DFT results

| Formula | Space group | Functional | Atomic volume [Å3/atom] | measured |
|---|---|---|---|---|
| La$_{3}$RuAl | P$\bar{1}$ | DFT (r2SCAN) | 28.8 | - |
| MnCrF$_{5}$ | C2/c | r2SCAN+U | 12.9 | volume = 12.86 Å³/atom (diffraction) |